{"formula": "W₃Nb", "sg": "#71", "xc": "PBEsol+DMFT", "electronic heat capacity coefficient [mJ/(mol K²)]": 4.116}
{"formula": "Ni", "case": "under biaxial strain of +1.5% in the (110) plane", "xc": "PBEsol+DMFT", "electronic heat capacity coefficient [mJ/(mol K²)]": 23.10, "experimental value": "unstrained Ni (Fm-3m): Sommerfeld coefficient 7.3 mJ/(mol K²) (calorimetry)"}
{"formula": "1T-NbSe2", "sg": "P-3m1", "case": "+2.4% uniaxial strain along [11-20]", "xc": "PBEsol+DMFT", "electronic heat capacity coefficient [mJ/(mol K²)]": 5.175, "experimental value": "NbSe2 (P63/mmc): Sommerfeld coefficient 19.08 mJ/(mol K²) (from 0.6 to 10 K, by relaxation calorimetry, on a single crystal)"}
{"formula": "PdW", "sg": "#129", "xc": "PBEsol+DMFT", "electronic heat capacity coefficient [mJ/(mol K²)]": 5.602}
{"formula": "Mo₃Ta", "sg": "#71", "xc": "PBEsol+DMFT", "electronic heat capacity coefficient [mJ/(mol K²)]": 5.252}
{"formula": "PtWTi₂", "sg": "#225", "xc": "PBEsol+DMFT", "electronic heat capacity coefficient [mJ/(mol K²)]": 2.476}
{"formula": "Pd3Cd", "sg": "P63/mmc", "xc": "PBEsol+DMFT", "electronic heat capacity coefficient [mJ/(mol K²)]": 2.616}
{"formula": "NiCa₆As₂", "sg": "#189", "case": "(101̄0) facet, t_film = 13.6 Å", "xc": "PBEsol+DMFT", "electronic heat capacity coefficient [mJ/(mol K²)]": 7.290}